Simulation summary

r²SCAN+U+rVV10 predicts that Cs₄MnGe₃Br₁₂ (Im-3m) has an asymmetry parameter of the electric field gradient at Ge of 0.00, a modulus of the germanium nuclear quadrupole coupling e²Qq/h of 14.4 MHz and a highest pure quadrupole resonance frequency of germanium of 2.39 MHz.

r²SCAN+rVV10 predicts that Hg₂Ga₂Br₇ (Cm) has a site-resolved magnetic moment (Hg) of 0.08 Bohr magnetons.

r2SCAN meta-GGA gives zinc-blende HgSe ((111) biaxial strain, ε = -2%) a cell volume per atom of 29.1 A^3/atom. Experimentally, unstrained HgSe (F-43m) has a volume of 28.15 Å³/atom (diffraction).

DFT (PBEsol) predicts that Hg5S3SeTe (R3m) (on the lattice of Cd5S3SeTe) has a lowest optical phonon frequency at Γ (imaginary shown as negative) of 12.88 cm⁻¹.

r2SCAN meta-GGA gives Sc₄PtIn₃ (P4/mmm) a PDOS(EF) of scandium 3d orbitals per eV per atom of Sc of 0.92, a PDOS(EF) of platinum 5d orbitals per eV per atom of Pt of 0.25, a PDOS(EF) of indium 5s orbitals per eV per atom of In of 0.032 and a PDOS(EF) of indium 5p orbitals per eV per atom of In of 0.25.

r²SCAN+rVV10 with HSE06 band edges predicts that La on Zn's site in ZnTe (F-43m) (in the growth that favours it most) (remark: further charges may be stable) has a formation energy E_f of the defect with charge +1 for a Fermi level at the top of the valence band of 1.01 eV.

r2SCAN meta-GGA gives Cu₂ZnGeSe₂S₂ (Pmn2₁) a nonpolar reference energy per atom above the polar state of 225 meV/atom.

r2SCAN meta-GGA predicts that Na₂PtIr₂S₆ (C2/m) has a cell volume per atom of 19.5 A^3/atom.

r²SCAN+rVV10 gives HfSe₄Br₂Cl₄ (P-1) an energy above the convex hull of 9 meV/atom, an atomisation energy per atom of 3.35 eV per atom, a calculated density of 4.12 g/cm3 and a ΔHf (incl. SOC) of -1.011 eV per atom.

r2SCAN meta-GGA gives NbMnP (Pnma) a PDOS(EF) of niobium 4d orbitals per eV per atom of Nb of 0.67, a PDOS(EF) of manganese 3d orbitals per eV per atom of Mn of 0.67 and a PDOS(EF) of phosphorus 3p orbitals per eV per atom of P of 0.085.

r2SCAN meta-GGA gives Li₂SrCu₂P₂ (R-3m) a formation energy of -0.79 eV per atom.

PET-OMat-S (machine-learned potential) gives Cr₃CN(110) (Cmcm) (5.3 Å thick) a surface energy γ of 2.47 J m⁻².